hexagonal BN, electron carriers
functional: r2SCAN + SOC
maximum S²σ/τ at 300 K: 24 ×10¹⁰ W/(m K² s)
maximum S²σ/τ at 600 K: 66 ×10¹⁰ W/(m K² s)
maximum S²σ/τ at 900 K: 120 ×10¹⁰ W/(m K² s)

AgNi₂VS₄ (P-42m, no. 111), +1% (001) biaxial strain
functional: v2-sregTM
spin polarization near EF: -82.11 %
largest local magnetic moment (spin contribution): 0.637 μB

Ba₂PuO₅(OH) (P1, no. 1)
functional: r2SCAN
heat of formation: -2.59 eV per atom

Ni4TiO6 (Fddd)
functional: r2SCAN+U
heat of formation: -1.73 eV per atom

KPrS₂(0001) [R-3m] on a MoS₂(0001) [R3m] substrate
functional: r2SCAN+rVV10 with HSE06 band edges
remark: 4f levels left out
valence-band offset (KPrS₂ minus MoS₂): 0.82 eV
conduction-band offset (KPrS₂ minus MoS₂): 2.49 eV

BaSr₂Hf₃O₉ (P4/mmm, no. 123), V_Hf× center (site 2 of 2), supercell of 30 atoms
functional: OFR2
total spin magnetic moment of the cell: 4.001 μB
largest local magnetic moment (spin contribution): 0.463 μB

Y₂ZnFe₃ (R-3m, no. 166)
functional: HISS
remark: doubtful
lowest q = 0 optical phonon frequency ν_opt (minus sign if imaginary): -111.7 cm⁻¹

AgAu4I5 (C2221)
functional: HSEsol
heat of formation: -0.10 eV per atom

Ag₂Mn₃Br₈ (R-3m, no. 166)
functional: r2SCAN+U+rVV10
Weiss temperature θW: -1.3 K

TaW₂CN₂ (C2, no. 5), external pressure of 5 GPa
functional: r2SCAN
lowest q = 0 optical phonon frequency ν_opt (minus sign if imaginary): 186.8 cm⁻¹

NiPSe₃ (C2/m, no. 12), calculated at 600 K
functional: r2SCAN+rVV10
lattice thermal conductivity along the a axis within a single 100 nm grain: 3.9 W/m-K
κL along b in a single 100 nm grain: 3.6 W/m-K
lattice thermal conductivity along the c axis within a single 100 nm grain: 0.76 W/m-K

Ca₂PtAu₃Al₄ (P-4m2, no. 115)
functional: r2SCAN
electronic DOS at the Fermi energy: 0.44 per eV per atom

In₂AlN₃ (Cmc2₁, no. 36)
functional: r2SCANh
net magnetic moment μ: 0.00 μB per atom

Ba₂Rh₂Zn (Immm, no. 71)
functional: r2SCAN
heat of formation: -0.32 eV per atom

HfPd₄Au₅ (P-1, no. 2)
functional: r2SCAN
heat of formation: -0.37 eV per atom

LaIrInGa₄ (P4/mmm, no. 123)
functional: r2SCAN
hyperbolic window width: 0.00 eV
average interband ε₂ between 800 and 2500 nm: 29

inverse spinel Mg₂TiO₄ (Imma, no. 74)
functional: r2SCAN
bulk modulus B: 160 GPa
observed: Mg2TiO4 (cubic inverse spinel, Fd-3m): bulk modulus 148 GPa (powder, 300 K, high-pressure XRD)

BaSi7P10 (P1), Si on P's site, site 1a at 0.92 0.64 0.17
functional: r2SCAN with HSE06 band edges
remark: further charges may be stable
ε(+/−) − Ev: 0.90 eV
Ec − ε(+/−): 0.48 eV

2H-CrS₂
functional: r2SCAN+rVV10
hole eff. mass (ab plane): 4.5 mₑ
hole mass parallel to the c-axis: 5.0 mₑ

Zr₃SSeTe₄ (P3m1, no. 156)
functional: LDA
electronic density of states near the Fermi level (within about 0.2 eV): 0.258 states/eV per atom

Ca₁₅NiIr₄O₂₄ (P2, no. 3)
functional: r2SCAN+U
N_3d(EF) of Ca in states/(eV·Ca atom): 0.011
N_3d(EF) of Ni in states/(eV·Ni atom): 0.009
N_5d(EF) of Ir in states/(eV·Ir atom): 0.59
N_2p(EF) of O in states/(eV·O atom): 0.065

As₂O₅ (P2₁2₁2₁, no. 19), r2SCAN-optimized structure
functional: RPA
remark: from grey As
heat of formation: -1.34 eV per atom
observed: formation enthalpy -924.9 kJ/mol, or -1.369 eV/atom (orthorhombic, 298.15 K)

MgGa₂Te₄ (R-3m, no. 166)
functional: HSE06
calculated VBM–CBM gap: 0.63 eV

Ba₃Ga₂Al₃ (P6₃/mmc, no. 194)
functional: r2SCAN
max. phonon frequency: 272 cm⁻¹
phonon band center: 133 cm⁻¹
ΘD from the first moment of the phonon DOS: 255 K
largest phonon band gap: 47 cm⁻¹
zero-point vibrational energy (ZPVE): 24.8 meV/atom
constant-volume specific heat capacity at 298 K: 0.302 kJ/(kg K)

w-AlN, O_N–Nᵢ
functional: r2SCAN
remark: O_N–N_i(-2) has rearranged away from the named sites
ε(0/2−) − Ev: 2.70 eV

PbSnS₃ (Pnma, no. 62)
functional: r2SCAN+rVV10
max. phonon frequency: 324 cm⁻¹
phonon band center: 178 cm⁻¹
ΘD from the first moment of the phonon DOS: 341 K
largest phonon band gap: 8 cm⁻¹
zero-point vibrational energy (ZPVE): 33.1 meV/atom
constant-volume specific heat capacity at 298 K: 0.274 kJ/(kg K)

La₁₄Ru₃Pt₆ (P3m1, no. 156)
functional: r2SCAN
density of states at the Fermi level with spin-orbit coupling: 0.88 per eV per atom
cohesive energy with SOC: 5.26 eV per atom

RbAu₂PS₄ (I222, no. 23)
functional: r2SCAN+rVV10
average electron effective mass: 0.61 mₑ

Sc₅NiCu₄ (P4/mmm, no. 123), (100) facet, NiCu₄-terminated, with 5 Sc beneath
functional: r2SCAN
WF: 4.24 eV

Cu2V2O7 (Fdd2)
functional: r2SCAN+U
maximal altermagnetic spin-splitting energy: 0.09 eV
avg. altermagnetic splitting ΔE_avg: 0.015 eV
energy gain of the most stable altermagnetic configuration over the lowest non-altermagnetic one: 0.5 meV per magnetic atom

Mn₂PdS₄ (Fd-3m, no. 227)
functional: r2SCAN
ηQ(S): 0.00
absolute value of eQV_zz/h at the sulfur nucleus: 2.87 MHz
max. NQR freq. (S): 1.43 MHz

Fe₆Ga₂Al (C2/m, no. 12)
functional: r2SCAN
bulk modulus B: 156 GPa